compound  symmetry  case  lab value  theory  remark  result
monoclinic AsS2  P2_1, No. 4  -  -  r2SCAN+rVV10 and r2SCAN  -  elastic stiffness C11 36.0 GPa; elastic stiffness C12 2.8 GPa; elastic stiffness C13 13.0 GPa; elastic stiffness C22 43.4 GPa; elastic stiffness C23 6.1 GPa; elastic stiffness C33 36.1 GPa
K3NaW2O8  C2/c  -  -  r²SCAN  -  conduction-band effective mass at 11° from the a axis 2.2 m₀; electron mass parallel to the b-axis 2.6 m₀; effective electron mass at 11° to the ab-plane normal 4.7 m₀
K2SrMnBr6  P21/c  -  -  r2SCAN+U+rVV10  -  Mn–Br nearest-neighbor distance 2.69 Å; Sr–Br nearest-neighbor distance 3.00 Å; K–Br nearest-neighbor distance 3.25 Å
orthorhombic Ga2S3  Imm2, No. 44  -  Ga2S3 (Cc): bulk modulus 49 GPa (powder, high-pressure X-ray diffraction data of Lai et al.)  r²SCAN  -  B0 37 GPa
InAsSe3  C2/m  -  -  r2SCAN+SOC  The undoped crystal's own electrons and holes change the coefficient by 10 μV/K or more up to 10¹⁹ per cm³ at 600 K and up to 10²⁰ at 900 K, and the second set's often at heavier doping and lower temperature too. Those values, of which some even have their sign reversed, hang on the gap, and on giving electrons and holes the same relaxation time. r2SCAN usually makes a gap too narrow. HSE06 gives these bands a gap of 0.87 eV  Seebeck coefficient along the maximum-conductivity direction at zero doping and T = 300 K -171 uV/K; Seebeck coefficient along the maximum-conductivity direction at zero doping and T = 600 K -97 uV/K; Seebeck coefficient along the maximum-conductivity direction at zero doping and T = 900 K -90 uV/K; thermopower S at 300 K (undoped, direction of second-highest electrical conductivity) -801 uV/K; thermopower S at 600 K (undoped, direction of second-highest electrical conductivity) -454 uV/K; thermopower S at 900 K (undoped, direction of second-highest electrical conductivity) -324 uV/K
KLiO  Cmce  -  -  r²SCAN  -  bulk/shear modulus ratio 2.68; longitudinal sound velocity 5.02 km s⁻¹; transverse wave speed cT 2.51 km s⁻¹; vm 2.81 km s⁻¹; T_Debye 343 K; minimum lattice contribution to the thermal conductivity 0.94 W/(m·K)
monoclinic C2H2N6  P2_1/c, No. 14  -  -  r2SCAN+rVV10 shifted to the HSE06 gap  -  threshold energy for direct absorption of 1 per micrometer 4.57 eV; calculated absorption edge offset above Eg 0.11 eV; threshold energy for direct absorption of 10 per micrometer 4.66 eV; 589 nm absorption coefficient due to k-conserving transitions 0.00 per μm; photovoltaic efficiency limit of a 0.5 μm film from direct optical transitions 0.0 %
D03 FeCo3  -  -  -  r2SCAN+SOC  -  orbital moment of Fe for a-axis magnetisation 0.044 μB
tetragonal V3Mo2Fe  P4/mmm, No. 123  -  -  r²SCAN  -  worst-axis ρ0λ 31.3 ×10⁻¹⁶ Ω m²
orthorhombic Zr5Zn3  Cmmm, No. 65  -  -  r²SCAN  -  interband ε2 at 0.5 eV 77; interband ε2 at 0.75 eV 58; interband ε2 at 1 eV 47; interband ε2 at 1.25 eV 40; interband ε2 at 1.5 eV 31; interband ε2 at 2 eV 21
NdMg2(100) on Si(100)  -  -  -  r2SCAN+rVV10 with HSE06 band edges  this method failed a lab check: a barrier's change between two metals on one substrate; 4f levels left out  n-type SBH 0.256 eV; p-type SBH 0.860 eV
MnPdAsO6  C2/c  at 600 K  -  r2SCAN+U  -  wavenumber below which modes carry 50% of the heat in a polycrystal with 100 nm grains 107 1/cm; wavenumber below which modes carry 90% of the heat in a polycrystal with 100 nm grains 261 1/cm
tetragonal Lu3Co2Zn  P4/mmm, No. 123  -  -  PBEsol+SOC  -  net magnetic moment μ 0.09 μB per atom
BaTeF6  Fdd2  -  -  r²SCAN  -  energy above the convex hull 0.0 meV per atom; cohesive energy Ec 4.22 eV atom⁻¹; crystallographic density Dx 4.88 g/cc; formation energy per atom including spin-orbit coupling -3.012 eV atom⁻¹
SnMo2S4Te2  Cm  -  -  r²SCAN  -  D(E) averaged from about 0.2 eV below to about 0.2 eV above EF 0.131 states/eV per atom
non-crystalline Si0.72Zn0.28O1.72  -  -  -  r2SCAN+rVV10  a learned potential made the glass; this method failed its lab check; its conductivities tend to be low  κAF(100 K) 0.405 W/(m·K); κAF(150 K) 0.543 W/(m·K); κAF(200 K) 0.638 W/(m·K); κAF(250 K) 0.706 W/(m·K); κAF(400 K) 0.828 W/(m·K); κAF(500 K) 0.873 W/(m·K)
Fd-3m Ge(110) on F-43m InSb(110)  -  -  -  r2SCAN+rVV10  -  separation work 1.17 J/m²; shortest nearest-neighbor distance across the interface 2.59 Å; potential step due to the interface dipole 0.568 eV
tetragonal UV2O6  P4_2/mnm, No. 136  -  -  r2SCAN+U  -  ab-plane effective electron mass 27 m₀
trigonal Li2GeF6  P321, No. 150  -  -  r²SCAN  signs depend on the cell's orientation  piezoelectric tensor component e11 0.06 C/m²; piezoelectric tensor component e14 -0.10 C/m²
beta-BeO  -  +3% biaxial strain in the (100) plane  unstrained BeO (hexagonal, P63mc): refractive index 1.719 (293 K); unstrained BeO (wurtzite, P63mc): exciton binding energy 175 meV  HSE06+BSE  -  exciton binding energy (lowest direct state) 0.664 eV; excitation energy of the lowest-lying bright excitonic state 8.059 eV; strong-absorption edge at α = 10 × 10⁴ cm⁻¹ 7.910 eV; reflectance (589 nm) 7.585 %; 589 nm refractive index 1.760; 193 nm refractive index 1.986
W4Mo3  C2/m  (001) surface, 10.4 Å film  -  BEEF-vdW  -  calculated band-gap energy 0.00 eV
monoclinic ScAg3Au  Cm, No. 8  -  -  r²SCAN  -  real dielectric function ε1(633 nm) -5.6; ε2 at 633 nm 21
tetragonal Co2NiZnC  P4/mmm, No. 123  -  -  r²SCAN  -  reflectance at a wavelength of 450 nm 41 %; reflectance at a wavelength of 550 nm 52 %; reflectance at a wavelength of 633 nm 58 %; reflectance at a wavelength of 650 nm 59 %
half-Heusler ScNiBi  -  -  -  r²SCAN  signs depend on the cell's orientation  piezoelectric constant d14 -2.1 pC/N
orthorhombic CsH2PO2  Pnma, No. 62  -  -  r²SCAN  -  mean phonon frequency ⟨ω⟩ for Cs atoms 57 1/cm; mean phonon frequency ⟨ω⟩ for H atoms 1338 1/cm; mean phonon frequency ⟨ω⟩ for P atoms 471 1/cm; mean phonon frequency ⟨ω⟩ for O atoms 407 1/cm
Ir2P on diamond(111)  -  -  -  r2SCAN with HSE06 band edges  this method failed its lab check  n-type SBH 4.43 eV; p-type SBH 0.86 eV
LaOBr(001)/WSe2(0001) heterointerface  -  -  -  r2SCAN+rVV10 with HSE06 band edges  -  valence band offset Ev(LaOBr) − Ev(WSe2) -2.64 eV; conduction band offset Ec(LaOBr) − Ec(WSe2) 0.966 eV
Mg4ThN4  I4/m  neutral N vacancy  -  r²SCAN  -  ΔM_tot per vacancy 0.00 μB
orthorhombic CsMgH3  -  -  -  r²SCAN  -  formation energy -0.34 eV atom⁻¹
YMnRhSi2  I-4m2  -  -  r²SCAN  -  net magnetic moment μ 0.00 μB per atom
trigonal Nb3Co2Cu  P-3m1, No. 164  -1% uniaxial strain along [11-20]  -  GGA-PBEsol  -  min. optical phonon freq. at Γ (imag. as negative) 111.7 1/cm
monoclinic PuO2(SO4)  P2_1/c, No. 14  -  -  r2SCAN+U  -  site-projected magnetic moment of Pu 1.63 μB